DFT results

InGeIrO6 (P-31c) by r²SCAN => Néel temperature 356 K, mean-field transition temperature T_MF 505 K, paramagnetic Curie temperature θ_p 392 K, spin-wave bandwidth 188 meV, largest spin-wave velocity 22 km/s, spin-wave velocity along the slowest direction 10 km/s
HfSn3TeS7 (Pm) by r²SCAN+D3(BJ) => formation energy -0.80 eV/atom
BaAg2SnSe4 (I222), interstitial hydrogen (H(i)) by HSE06 (remark: further charges may be stable) => (+1/-1) defect level above the top of the valence band 0.08 eV, (+1/-1) defect level below the bottom of the conduction band 0.78 eV
CsKH4 (P1) by r²SCAN => VB1–VB2 splitting 0.20 eV
MgZn3S4 (I-42m) by r²SCAN => mean phonon frequency ⟨ω⟩ for Mg atoms 269 cm-1, mean phonon frequency ⟨ω⟩ for Zn atoms 148 cm-1, mean phonon frequency ⟨ω⟩ for S atoms 267 cm-1
amorphous Sb42Se35Te23 by r²SCAN+rVV10 (remark: a learned potential made the glass; this method failed its lab check; its conductivities tend to be low) => κ_AF(100 K) 0.156 W m-1 K-1, κ_AF(150 K) 0.165 W m-1 K-1, κ_AF(200 K) 0.168 W m-1 K-1, κ_AF(250 K) 0.170 W m-1 K-1, κ_AF(400 K) 0.172 W m-1 K-1, κ_AF(500 K) 0.172 W m-1 K-1
Sr2Bi3 (Pnna), mobile electrons by r²SCAN+SOC (remark: The undoped crystal's own electrons and holes change the coefficient by 10 μV/K or more up to 10²¹ per cm³ at 300 K, up to 10²¹ at 600 K and up to 10²¹ at 900 K, and the second set's often at heavier doping and lower temperature too. Those values hang on the overlap, and on giving electrons and holes the same relaxation time. r2SCAN can close a real gap. HSE06 gives these bands no gap) => Seebeck coefficient S at T = 600 K and doping concentration 1e+18 cm⁻³ -14 uV/K, Seebeck coefficient S at T = 600 K and doping concentration 1e+19 cm⁻³ -14 uV/K, Seebeck coefficient S at T = 600 K and doping concentration 1e+20 cm⁻³ -14 uV/K, Seebeck coefficient S at T = 600 K and doping concentration 1e+21 cm⁻³ -11 uV/K
RbBa4Sb3O (I4/mcm) by HSE06 => calculated band gap 1.55 eV
largely disordered Zn3Ir/alumina interface, with 4.5 interfacial O atoms per nm² by r²SCAN (remark: a learned potential made the glass; this method failed its lab check) => effective gate work function φ_m,eff 5.156 eV
α-cristobalite GeO2, +1.6% equibiaxial strain in (100) by r²SCAN => volume 15.1 Å³/atom [expt.: unstrained GeO2 (P42/mnm): volume 9.22 Å³/atom (diffraction)]
Fr2NiH6 (Fm-3m) by r²SCAN => V_zz(Fr) 0.00 ×10²¹ V/m², V_zz(Ni) 0.00 ×10²¹ V/m², V_zz(H) 1.19 ×10²¹ V/m², η of the EFG at H 0.00, absolute value of the nuclear quadrupole coupling constant of hydrogen 0.082 MHz, highest H NQR frequency 0.062 MHz
TeSe2 (C2/m), uniaxial strain ε = -1% along [001] by optPBE-vdW => strain energy per atom 0.320 meV atom⁻¹, stress along the uniaxial loading direction (positive for tension) -0.360 GPa
LaIrZn2 (R3m) by r²SCAN => V_zz(La) -11.2 ×10²¹ V/m², η of the EFG at La 0.00, absolute value of the nuclear quadrupole coupling constant of lanthanum 55.8 MHz, highest La NQR frequency 12.0 MHz
CaHfTi2O7 (P-1), aluminum substitutional on titanium (AlTi), Wyckoff 2i, at 0.37 0.13 0.75 in direct coordinates by HSE06 => (+1/0) defect level above the top of the valence band 0.71 eV, (+1/0) defect level below the bottom of the conduction band 3.92 eV, (0/-1) defect level above the top of the valence band 0.80 eV, (0/-1) defect level below the bottom of the conduction band 3.83 eV
GdCuGe24Si32BP5 (P1) by HSE06 => calculated band gap 0.36 eV
Ba4IrGa (C2/c), 193Ir Mössbauer spectrum by r²SCAN => Ir isomer shift relative to Ir metal 2.48 mm/s